DFT results

| Compound | Space group | Case | observed | Functional | Remark | Result |
|---|---|---|---|---|---|---|
| Ga₃Ni₂Zr | P6/mmm | - | - | r²SCAN | - | shear modulus 86.5 GPa; Young's modulus 219 GPa; Poisson ratio 0.26; density 8.05 g/cm³; hydrostatic bulk modulus 153 GPa; universal anisotropy index 0.09 |
| TaMnB | P-62m | - | - | r²SCAN | metallic, and in good metals electrons carry most of the heat | bulk over shear modulus 1.42; longitudinal sound speed 6.89 km/s; transverse sound speed 4.15 km/s; mean sound speed 4.59 km/s; Debye temperature 616 K; minimum lattice thermal conductivity 1.7 W/(m K) |
| ordered In₀.₂Sc₀.₂Al₀.₆N | R3m | cell parameters taken from InGaAl₃N₅ | - | MN15-L | - | calculated smallest direct gap 1.878 eV |
| LaCuS₂O₈ | P3̄m1 | - | - | r²SCAN | - | electrons per atom (filled shells, S 3p) 1.2; band centre from the valence band top (filled shells, S 3p) -9.69 eV; electrons per atom (filled shells, O 2p) 4.6; band centre from the valence band top (filled shells, O 2p) -6.25 eV |
| double perovskite MoMnSr₂O₆ | P2₁/c | - | - | r2SCAN+U | - | vibrational free energy (50 K) 56 meV/atom; vibrational free energy (100 K) 54 meV/atom; vibrational free energy (200 K) 42 meV/atom; vibrational free energy (298 K) 22 meV/atom; vibrational free energy (600 K) -77 meV/atom; vibrational free energy (1000 K) -266 meV/atom |
| Ba6HfO8 | Fm-3m | - | - | r²SCAN | - | mean phonon frequency (Ba) 96 cm-1; mean phonon frequency (Hf) 146 cm-1; mean phonon frequency (O) 303 cm-1 |
| Pd7PtB4 | Cm | - | - | r²SCAN | - | density 10.67 g/cm³; mean distance to the nearest neighbour 2.105 Å; lattice constant a 9.340 Å; lattice constant b 6.315 Å; lattice constant c 6.949 Å; β of the conventional cell 131.7 ° |
| La₃TaO₇ (110) (Cmcm) with an InSe (0001) (R3m) overlayer | - | - | - | r2SCAN+rVV10 with HSE06 band edges | - | valence offset (film less substrate) 0.31 eV; conduction offset (film less substrate) -3.49 eV |
| Au₂Pd₃Ni | Cmmm | - | - | r²SCAN | - | sizes of spin moments (with spin-orbit coupling, Ni) 1.09 μB; sizes of spin moments (with spin-orbit coupling, Pd) 0.17 μB |
| ordered Sr₀.₇₅Ca₀.₂₅TiO₃ | C2 | - | - | MPB, on r2SCAN with the gap of HSE06 | - | shortest wavelength at which a waveguide's dispersion is anomalous 686 nm |
| Sc₂MnO₄ | Fd3̄m | - | - | r2SCAN+U | - | field gradient's asymmetry (O) 0.00; quadrupole coupling size (O) 1.31 MHz; highest NQR line (O) 0.394 MHz |
| HfRb₂Br₂Cl₄ | I4/mmm | - | - | r2SCAN+rVV10 | - | quadrupole coupling size (Hf) 843 MHz; highest NQR line (Hf) 181 MHz; field gradient Vzz (Br) 11.9 ×10²¹ V/m²; field gradient's asymmetry (Br) 0.00; quadrupole coupling size (Br) 88.7 MHz; highest NQR line (Br) 44.4 MHz |
| Cu₃Mg₂Sc | P4/mmm | - | - | r²SCAN | - | field gradient Vzz (Sc) -0.43 ×10²¹ V/m²; field gradient's asymmetry (Sc) 0.00; quadrupole coupling size (Sc) 2.28 MHz; highest NQR line (Sc) 0.489 MHz; field gradient Vzz (Mg) -0.19 ×10²¹ V/m²; field gradient's asymmetry (Mg) 0.00 |
| Pt₃Rh₁₂Fe | P4/mmm | - | - | r²SCAN | - | site moments (Fe) 3.37 μB |
| D022 Pd₃Ta | - | - | - | HSE06 | - | elastic Debye temperature 355.2 K |
| InAs0.8125Sb0.1875/InP0.8125Sb0.1875 on InAs(001) | - | - | - | HSE06 with spin–orbit coupling | - | electron barrier from the first layer into the second 0.338 eV; hole barrier from the first layer into the second 0.245 eV; calculated first layer's gap 0.112 eV; calculated second layer's gap 0.696 eV |
| ordered MgTe₀.₈S₀.₂ | P3m1 | - | - | r2SCAN+rVV10 | - | shear modulus 13.4 GPa; Young's modulus 36.2 GPa; Poisson ratio 0.35; density 3.55 g/cm³; hydrostatic bulk modulus 40.8 GPa; universal anisotropy index 0.13 |
| Cu2Se | P-1 | - | Cu2Se (F-43m): volume 16.60 Å³/atom (diffraction) | r2SCAN+rVV10 | - | volume 16.2 Å³ per atom |
| Na₂Se₂O₇ | P1̄ | - | Na2Se2O7 (phase not stated): formation enthalpy -1322 kJ/mol (single crystal, 298.15 K, calorimetry) | HSE06 | - | formation energy -1.06 eV per atom |
| Sn₂Pb₃S₄Se | R3m | under biaxial strain of +1.6% in the (0001) plane | - | PBEsol | - | lowest optical phonon at the zone centre (negative if imaginary) 15.64 cm⁻¹ |
| Tl3VS4 | I-43m | - | - | B3LYP | - | formation energy -0.80 eV per atom |
| GaPtTi | Cm | - | - | r²SCAN | - | volume 17.0 Å³ per atom |
| hexagonal Al₂BaO₄ | P6₃ | O 1s core level, reference: IrO2, in space group 136 | - | r²SCAN | - | binding energy from the valence band top 528.29 eV; binding energy shift -1.71 eV; initial state part of the shift -4.28 eV; screening part of the shift 2.57 eV |
| NaCl-type ThP | - | - | bulk modulus 137 GPa | PBEsol | - | bulk modulus 122 GPa |
| Ag2CdSnS4 | I-42m | - | - | HSE06 with spin–orbit coupling | - | undoped carriers of each sign (900 K) 1.2e+16 per cm³ |
| Li₂Rb₂GeO₄ | P1̄ | - | - | r²SCAN | - | elastic constant (C45) -1.9 GPa; elastic constant (C46) -0.5 GPa; elastic constant (C56) -8.0 GPa |
| GaCoLa | P2₁/c | - | - | r²SCAN | - | elastic constant (C44) 28.3 GPa; elastic constant (C55) 41.3 GPa; elastic constant (C66) 34.7 GPa; elastic constant (C15) 4.9 GPa; elastic constant (C25) -7.2 GPa; elastic constant (C35) 0.6 GPa |
| Pd₂Si (0001) (P6̄2m) grown on Zr (0001) (P6₃/mmc) | - | - | - | r2SCAN+rVV10 | - | work of separation 4.16 J/m²; shortest distance across 2.76 Å; contact potential 0.14 eV |
| BeB₁₂C₂ | R3̄m | - | - | r²SCAN | - | bulk modulus 229 GPa |
| DyS | Fm3̄m | - | - | r2SCAN with the coupling to phonons | - | Sommerfeld coefficient γ in r2SCAN 3.40 mJ/(mol K²) |
| RbKPb2Sb2 | Cm | - | - | PBEsol | - | calculated band gap 0.29 eV |
| Zr (0001) (P6₃/mmc) grown on Ag₂MoO₄ (111) (Fd3̄m) | - | - | - | r2SCAN+rVV10 | - | shortest distance across 2.00 Å; interface dipole -1.62 eV |